CaYCu2Ga4 (space group Amm2) by PET-OMat-S (machine-learned potential) (remark: without LO-TO splitting) → highest-frequency Γ mode without LO–TO splitting 214 cm^-1
yttrium manganese palladium oxide Y2MnPdO6 (space group P21/c, No. 14) by r2SCAN+U (remark: without LO-TO splitting) → highest-frequency Γ mode without LO–TO splitting 547 cm^-1
calcium copper tin telluride CaCu2Sn2Te4 (space group I-4m2, No. 119), (001) surface by r2SCAN+rVV10 → surface energy per unit area 0.44 J m⁻²
Ta5V intermetallic (space group P4/mmm, No. 123), +1.5% strain applied along the [110] axis by r²SCAN → lowest zone-center optical phonon frequency (negative if imaginary) 54.13 cm^-1
CuGa2AsTe2 (space group I-4m2, No. 119), copper monovacancy (VCu) by DD-RSH-CAM → transition level ε(0/-) measured from the VBM 0.03 eV, transition level ε(0/-) measured down from the CBM 1.14 eV
TiNbOs intermetallic (space group Cmcm, No. 63) by r²SCAN → ρ 11.61 g/cm3, formation energy ΔEcp relative to the most competing phases 7 meV/atom, E_coh per atom 6.94 eV/atom, D(EF) 0.37 per eV per atom
VPd3 intermetallic (space group Fmmm, No. 69) by PBEsol → cell volume per atom 14.0 A^3/atom; vs measured: VPd3 (I4/mmm): volume 14.34 Å³/atom (diffraction)
Hf3Co2Zn3 (space group P-62m) by r²SCAN → E_f -0.27 eV/atom